DFT results

We ran r²SCAN on ZnAlGeN3 [P61] and found that its mean atomic volume is 11.1 Å^3/atom.
In experiments on HfCl4 (P2/c), the volume is 27.35 Å³/atom (diffraction). When HfCl4 [P2/c, monoclinic] is calculated with r²SCAN+rVV10, the mean atomic volume is 26.8 Å^3/atom.
When Co2Ca3O6 [C2/c, monoclinic] is calculated with r²SCAN+U, the mean atomic volume is 11.2 Å^3/atom.
Experiment gives YNi3 (R-3m) a volume of 14.57 Å³/atom (diffraction). We ran r²SCAN on YNi3 [R3m] and found that its mean atomic volume is 14.1 Å^3/atom.
When AuC12F23 [P1, triclinic] is calculated with rev-vdW-DF2, the mean atomic volume is 13.9 Å^3/atom.
We ran r²SCAN on In3IrY3Ge2 [P-62m, hexagonal] and found that its mean atomic volume is 22.0 Å^3/atom.
When RhO [P42/mmc, tetragonal] is calculated with r²SCAN, the mean atomic volume is 11.3 Å^3/atom.
We ran r²SCAN+rVV10 on Ir2SnS5 [P2/m, monoclinic] and found that its mean atomic volume is 19.4 Å^3/atom.
When Zn4CuPd3 [P4/mmm, tetragonal] is calculated with r²SCAN, the mean atomic volume is 13.6 Å^3/atom.
We ran r²SCAN on Ti2Rh3Cu [P-3m1] and found that its mean atomic volume is 13.9 Å^3/atom.
When Cu5MnGe2 [Amm2, orthorhombic] is calculated with SevenNet-0 (machine-learned potential) (remark: not the ground state), the mean atomic volume is 12.9 Å^3/atom.
We ran GGA-PBEsol on AlInLi2SeS3 [Cm, monoclinic] and found that its mean atomic volume is 21.5 Å^3/atom.
When Bi12SbO20 [I23] is calculated with r²SCAN, the mean atomic volume is 16.6 Å^3/atom.
We ran PET-OMat-S (machine-learned potential) on Mn2Cr4CAs [P-3m1, trigonal] and found that its mean atomic volume is 11.4 Å^3/atom.
We ran GGA-PBEsol on SrMg2Zr2O7 [Imm2] and found that its mean atomic volume is 12.6 Å^3/atom.
When PdRhLa2 [Amm2, orthorhombic] is calculated with r²SCAN, the mean atomic volume is 24.5 Å^3/atom.
We ran r²SCAN+rVV10 on HfLiNaTe3 [P21/m, monoclinic] and found that its mean atomic volume is 28.0 Å^3/atom.
We ran r²SCAN on CeCr4Al8 [I4/mmm] and found that its mean atomic volume is 16.6 Å^3/atom.
We ran r²SCAN on K4CoIr3S8 [R-3m] and found that its mean atomic volume is 19.6 Å^3/atom.
When Ge(NH3)2F4 [P21/c] is calculated with r²SCAN+rVV10, the mean atomic volume is 9.0 Å^3/atom.
We ran r²SCAN on Pt2Ba3O9 [R-3c, rhombohedral] and found that its mean atomic volume is 14.5 Å^3/atom.
We ran GGA-PBEsol on Al4ScSb4P [I-4, tetragonal] and found that its mean atomic volume is 28.1 Å^3/atom.
We ran r²SCAN on Al2Pt2Co2TiTa [Pmm2, orthorhombic] (superlattice, 1/1 stacking) and found that its mean atomic volume is 14.0 Å^3/atom.
When Pt4Pd5V [C2/m, monoclinic] is calculated with r²SCAN, the mean atomic volume is 14.9 Å^3/atom.